Calculated properties

spinel ZnCr2S4 [Fd-3m] by HSE06 => calculated band gap Eg 1.68 eV
silver gallium antimonide (Ag8Ga2Sb) [C2/m, No. 12] by PBEsol => calculated band gap Eg 0.00 eV
Ta3Cr5 [P4/mmm] by HISS+SOC => calculated band gap Eg 0.00 eV
Cl2Li5N [Immm, No. 71], in the Li5NBr2 lattice by PBEsol => calculated band gap Eg 2.03 eV
gallium aluminum nitride (GaAl2N3) [Imm2, No. 44] by HSE06 => calculated band gap Eg 4.54 eV [experiment: GaAl2N3 (alloy, P63mc): band gap 4.87 eV (film, optical transmittance and reflectance)]
titanium telluride (TiTe2) [P6_3mc, No. 186], +1.5% (0001) biaxial strain by LDA (VWN) => calculated band gap Eg 0.00 eV [experiment: unstrained TiTe2 (P-3m1): band gap 0 eV (metallic, no gap)]
half-Heusler BiPtSc by HSE06 => calculated band gap Eg 0.00 eV
scandium lithium copper oxide (Sc2LiCuO4) [R-3m, No. 166], 1/1 superlattice by HSE06 => calculated band gap Eg 3.63 eV
H2AsPZrO6 [P3] by HSE06+D3 => calculated band gap Eg 6.66 eV
YAB (Al3B4O12Y) by r2SCAN+rVV10 => calculated band gap Eg 6.08 eV [experiment: optical gap 7.29 eV (vacuum-ultraviolet transmission cutoff)]
zircon-type LuO4V by TASK => calculated band gap Eg 3.76 eV [experiment: band gap 3.8 eV (single crystal)]
silver nickel cobalt fluoride (AgNiCo2F8) [Cmmm, No. 65] by HSE06 => calculated band gap Eg 1.03 eV